Formula	Space group	System	Method	Remark	Result	lab value
TiSiC2	P3m1	-	DFT (PBEsol)	doubtful	mean electronic relative permittivity 13.90; long-wavelength refractive index (mean over directions) 3.728	-
L12 YPt3	Pm-3m	-	DFT (PBEsol)	-	Poisson's ratio (Hill average) 0.306; longitudinal speed of sound in a polycrystal 4.330 km/s; transverse speed of sound in a polycrystal 2.290 km/s; elastic Debye temperature 297.8 K	-
double perovskite IrNiSr2O6	P21/c, No. 14	-	DFT (r2SCAN)	-	magnetisation 0.48 T; lead of parallel spins over the best other order 7 meV per magnetic atom	-
BaTiSe3	P63/mmc	-	DFT (r2SCAN)	-	volume 26.3 Å³ per atom	-
PbHfSi2O8	I-4m2, No. 119	-	DFT (PBEsol)	-	hole mass (harmonic mean over directions) 2.332 m_e	-
TiNbSi4	C2/m, No. 12	(001) biaxial strain, ε = +0.75%	WC	-	density of states within about 0.4 eV of the Fermi level 0.415 states/eV per atom	-
Li8N2Te	I41md, No. 109	-	DFT (r2SCAN)	-	volume 12.2 Å³ per atom	-
PbCl2-type BaBrCl	Pnma, No. 62	-	r2SCAN+rVV10	without LO-TO splitting	highest zone-center phonon frequency 195 cm⁻¹	-
Au7Cd	P-6m2	-	DFT (r2SCAN)	-	density 17.42 g/cm³; energy above competing phases 2 meV/atom; cohesive energy 3.20 eV/atom; states at Fermi level 0.30 per eV per atom	-
TiFe2O5	C2/c, No. 15	transition: Néel	r2SCAN+U fit to orders	-	mean-field Néel temperature by the fit to orders 619 K; Curie-Weiss temperature by the fit to orders -620 K; magnon bandwidth by the fit to orders 67 meV; magnon speed by the fit to orders 19.7 km/s	-
zinc-blende GaAs	F-43m, No. 216	(001) biaxial strain, ε_∥ = +4.5%, ε_⊥ = 0	Tersoff (force field)	-	energy relative to the unstrained cell 43.88 meV/atom; mean in-plane stress, positive in tension 6.250 GPa	-
α-Mg3Sb2	-	-	PET-MAD-S 1.6+D3(BJ) (machine-learned potential)	-	lowest optical phonon at the zone centre (negative if imaginary) 80.16 cm⁻¹	-
ZrTe2	Fd-3m, No. 227	-	DFT (r2SCAN)	-	formation energy -1.05 eV per atom	ZrTe2 (P-3m1): formation enthalpy = -294.1 kJ/mol (powder, 298.15 K, fluorine combustion calorimetry)
NbWTa2S3Te3Se2	P3m1	2 + 2 superlattice	PBE+rVV10L	-	calculated band gap 0.00 eV	-
beta-HfNBr	R-3m, No. 166	-	r2SCAN+rVV10	-	energy above competing phases -157 meV/atom	-
SrPt3Ga2	P6/mmm	-	DFT (r2SCAN)	-	volume 18.4 Å³ per atom	-
AgZr2	I4/mmm, No. 139	(001) biaxial strain, ε = +0.75%	EAM (force field)	doubtful: it relaxed to a cell whose proportions differ from the given one's by over 8%	energy relative to the unstrained cell 0.119 meV/atom; mean in-plane stress, positive in tension 0.112 GPa	-
Rb2Te	P6222	-	r2SCAN+rVV10	-	density 4.00 g/cm³; energy above competing phases 122 meV/atom; cohesive energy 2.46 eV/atom	Rb2Te (phase not stated): density = 3.62 g/cm³ (pycnometric)
NiZnLa3SrO8	Cm, No. 8	pH: 7	a Pourbaix diagram (r2SCAN+U, with tabulated energies of ions and oxides)	-	driving force to decompose in water at pH 7 and 1.23 V 0.35 eV per atom; share of its atoms other than O and H that dissolve or leave as gas at pH 7 and 1.23 V 100 %; volume of the solids with oxygen that it turns into at pH 7 and 1.23 V, over its own 0.0	-
CeHf2O6	Pca21	-	hybrid DFT (HSE06)	-	calculated least direct gap 3.58 eV	-
ordered Sn0.25Si0.75	P-4m2, No. 115	-2.4% strain along the [100] axis, no transverse cell relaxation	hybrid DFT (HSE06)	-	calculated band gap 0.53 eV	-
PuFeC2	Amm2	-	DFT (PBEsol)	-	PBEsol gap of the bands other than f, at the valence in the Hubbard-I limit 0.0 eV	-
OsSnS	Pmn21, No. 31	-	PBEsol, of the electrons alone	-	refractive index 4.578; birefringence 0.485	-
ZnGeN2	R-3m, No. 166	(0001) biaxial strain, ε_∥ = +2.4%, ε_⊥ = 0	DFT (PBEsol)	-	mean distance to the nearest neighbour 2.109 Å; shortest distance from Ge to its first shell of neighbours 2.064 Å; longest distance from Ge to its first shell of neighbours 2.064 Å	-